* Ra2LaSbO6 (R-3): PBEsol static k value 26
* PuBrF2 (Cmcm): r2SCAN local magnetic moment on Pu 4.51 Bohr magnetons
* Ba2CaPd3O6 (Fmmm), Pd vacancy defect, site 16n at 0.16 0 0.15, in the growth that favours it most: r²SCAN with HSE06 band edges (remark: further charges may be stable) ΔHf (EF = E_VBM + Eg/2) 0.25 eV
* BaSrRuCdO6 (Cm): HSE06 average volume per atom 14 Å^3/atom
* lithium tetrafluoroberyllate (Li2BeF4) (R-3): r2SCAN B/G ratio 2.91, P-wave velocity VP 6.00 km/s, shear wave velocity 2.91 km/s, Debye velocity 3.27 km/s, Debye temperature TD 442 K, minimum lattice thermal conductivity 1.4 W/(m·K)
* fluorite-type PtSn2 (Fm-3m), Ge atom occupying a Pt lattice site, 1 in 8: r2SCAN length of lattice vector a 6.530 Å, avg. dopant–NN distance (8 neighbors) 2.911 Å, relative change in volume per atom 2.272 %
* FeRhIr2 (I4/mmm): r2SCAN enthalpy of formation -0.1 eV atom⁻¹
* Ti2NbC2 (C2/c): r2SCAN enthalpy of formation -0.8 eV atom⁻¹
* magnesium germanium phosphide (MgGeP2) (I-42d): r2SCAN VRH shear modulus G 35.73 GPa, Hill Young's modulus EH 92.04 GPa, C11 113.8 GPa, C12 51.46 GPa, C13 59.01 GPa, C33 88.02 GPa
* LaMn7O12 (Im-3), at 8 GPa: PBEsol average volume per atom 10 Å^3/atom
* NiSn(BO3)2 (R-3): r2SCAN (remark: the magnetic order is undecided) net spin moment 0.2 μ_B/atom
* RbEuBr3 (I4/mcm): r²SCAN+rVV10 shifted to the HSE06 gap refractive index at 589 nm (E ⊥ c) 1.72, nc(589 nm) 1.73
* Sn(NH2)2F2 (C2/m), at 300 K: r²SCAN+rVV10 phonon frequency at 90% of cumulative κ_lat (grain size 100 nm) 367 cm^-1
* PtAg2Zn6 (C2/c): r2SCAN D(EF) 0.24 per eV per atom
* EuSnBr4 (R-3m): r²SCAN+rVV10 zz component of the Eu electric-field-gradient tensor in its principal axis system 3.90 ×10²¹ V/m², (Vxx − Vyy)/Vzz at the Eu site 0.00, unsigned quadrupole coupling constant (QCC) of Eu 85.1 MHz, highest nuclear quadrupole resonance frequency of europium 25.5 MHz
* tilasite (CaMgAsO4F): PBEsol average volume per atom 12 Å^3/atom [observed: volume = 12.11 Å³/atom (diffraction)]
* InAl6P2As5 (Imm2): HSE06 calculated lowest direct bandgap 2.007 eV
* C15 TiCr2: optB88-vdW DOS within ~0.4 eV of EF 0.685 states/eV per atom
* TaNb14Sb (P4/mmm): r2SCAN zz component of the Ta electric-field-gradient tensor in its principal axis system -4.96 ×10²¹ V/m², (Vxx − Vyy)/Vzz at the Ta site 0.00, unsigned quadrupole coupling constant (QCC) of Ta 380 MHz, highest nuclear quadrupole resonance frequency of tantalum 81.5 MHz, zz component of the Sb electric-field-gradient tensor in its principal axis system -0.49 ×10²¹ V/m², (Vxx − Vyy)/Vzz at the Sb site 0.00
* Co6SiGe3 (Cm), -1.2% uniaxial strain along [001]: PET-OMAD-S (machine-learned potential) strain energy 1.328 meV atom⁻¹, axial stress under uniaxial loading (tensile positive) -2.973 GPa
* Mg6Te5Se (C2/m): HSE06 calculated lowest direct bandgap 1.173 eV
* melt-quenched amorphous antimony-tellurium-sulfur (24 at.% Sb, 26 at.% Te and 50 at.% S): r²SCAN+rVV10 (remark: a learned potential made the glass) volumetric mass density 4.45 g/cm^3
* Ca3Ag5 (P-62m): r2SCAN maximum ρλ over the transport axes 18.4 ×10⁻¹⁶ Ω m²
* CaLaMgAg (F-43m): r2SCAN ħω_p 3.17 eV, rms Fermi velocity ⟨v_F²⟩^(1/2) 4.24 ×10⁵ m/s, bulk resistivity × electron mean free path 22.0 ×10⁻¹⁶ Ω m²